DFT results

* Y₃NiPt₈ (space group Cm): r2SCAN volume 18.1 Å³/atom
* C15 LuIr₂: vdW-DF3-opt2 volume 17.4 Å³/atom [measured: volume = 17.25 Å³/atom (diffraction)]
* C49 zirconium disilicide, -3% axial strain in the [100] direction: r2SCAN volume 16.5 Å³/atom [measured: unstrained ZrSi2 (Cmcm): volume = 16.79 Å³/atom (diffraction)]
* Cs₂SrPbBr₆ (space group P4/mmm): r2SCAN+rVV10 volume 41.1 Å³/atom
* ZrTiSnO₆ (space group P4₂nm): r2SCAN volume 11.8 Å³/atom
* YScO₂ (space group R-3m): r2SCAN volume 16.7 Å³/atom
* Pb₇Sn₃ (space group C2/m), (001) biaxial strain, ε = +1%: PET-OMAD-S (machine-learned potential) volume 29.1 Å³/atom
* MgAg₂Zn₁₀ (space group Fmmm): r2SCAN volume 15.8 Å³/atom